compound & symmetry & system & theory & computed minimum direct energy gap [eV] & measured \\
\hline
LiF & Fm-3m & +1% uniaxial strain along [001] & GW (G₀W₀@PBEsol) & 13.48 & unstrained LiF (Fm-3m): band gap = 13.6 eV (direct) \\
otavite (cadmium carbonate) & R-3c & - & LDA & 3.752 & - \\
gallium arsenide & - & -4.5% equibiaxial strain in (111) & r²SCAN+rVV10 & 1.053 & unstrained GaAs (zincblende, F-43m): band gap = 1.42 eV (297 K, earlier measurement quoted from literature) \\
tetragonal strontium carbide & I4/mmm & -3% strain applied along the [110] axis & PBE & 2.325 & - \\
AlInP2 & P3m1 & -3% equibiaxial strain in (0001) & GW (G₀W₀@PBE) & 2.271 & Al0.5In0.5P (alloy, F-43m): smallest direct gap = 2.69 eV (film, 5 K) \\
B2AsSb & P-4m2 & +1.2% equibiaxial strain in (001) & PW91 & 0.844 & - \\
Sc2SeTe2 & - & sheet, two layers, parallel, Te over Se & HSE03 & 1.663 & - \\
zinc-blende AlAs & F-43m & - & revPBE+D3(BJ) & 2.127 & smallest direct gap = 3.0 eV (zincblende) \\